Computed values

[r²SCAN+U] SrAg₂MnV₂O₈ (No. 15): elastic constant C44 = 29.8 GPa, elastic constant C55 = 31.2 GPa, elastic constant C66 = 36.4 GPa, elastic constant C15 = 11.4 GPa, elastic constant C25 = 8.8 GPa, elastic constant C35 = -5.1 GPa
[HSE] ordered W₀.₅Mo₀.₅Se₂ (No. 164): computed band-gap energy = 1.38 eV; vs experiment: W0.5Mo0.5Se2 (monolayer, P63/mmc): optical gap 1.57 eV (monolayer, 300 K, photoluminescence)
[HSE] ZnO (zinc monoxide), vacancy-assisted diffusion of substitutional Mg on Zn sites, q = -2 (remark: this method missed its lab check): (0 0 1) in-plane migration barrier = 1.06 eV
[HSE] Tl₂HSCl (No. 99): computed smallest valence-to-conduction band gap at the same k-point = 2.334 eV, hole effective mass m_h* harmonically averaged over directions = 0.407 m0